DFT results

## PdHf [P4/nmm, no. 129], under biaxial strain of +3% in the (110) plane, other dimensions fixed
HSE06 results
computed Eg: 0.00 eV

## AlNiF5 [Immm, no. 71]
HSE06 results
computed Eg: 5.94 eV

## ilmenite zinc tin trioxide
HISS results
computed Eg: 4.49 eV
observed: band gap = 3.7 eV (powder, optical absorption)

## zirconium(IV) selenide [R-3m, no. 166], pressure: 4 GPa
HSE06+D3(BJ) results
computed Eg: 0.34 eV
observed: ZrSe2 (1T, P-3m1) at ambient pressure: band gap = 1.2 eV

## PbGe [Pmma]
HISS results
computed Eg: 0.00 eV

## KSbCl4 [C2/c]
r2SCAN+rVV10 results
computed Eg: 2.97 eV

## WRu [P-1]
HSE12s results
computed Eg: 0.00 eV
observed: WRu (phase not stated): band gap = 0 eV (a metal, no gap)

## Sn3Ge7 [I-4m2, no. 119]
PBEsol results
computed Eg: 0.00 eV

## GaTi2C [R3m, no. 160], (11-20) face, 9.1 Å thin film
r2SCAN+SOC results
computed Eg: 0.00 eV

## dinickel orthosilicate spinel
r²SCAN results
computed Eg: 2.77 eV

## YCe9O20 [P-1, no. 2]
r²SCAN results
computed Eg: 0.00 eV

## Al2AgCu [P4/mmm, no. 123]
r²SCAN results
computed Eg: 0.00 eV